Computed values

Formula & Symmetry & Case & Functional & Volume [Å3/atom] & observed \\
\hline
CaBe$_{2}$Sb$_{2}$ & No. 164 & - & DFT-r2SCAN & 22.2 & - \\
ZnTe & F-43m & - & DFT (LDA) & 27.1 & volume = 28.22 Å³/atom (diffraction) \\
Ba$_{2}$TiSnO$_{6}$ & No. 123 & -1.5% biaxial strain in the (001) plane & rigid-ion Morse (force field) & 13.2 & - \\
Fe$_{2}$ZrF$_{10}$ & No. 187 & - & DFT-r2SCAN & 14.4 & - \\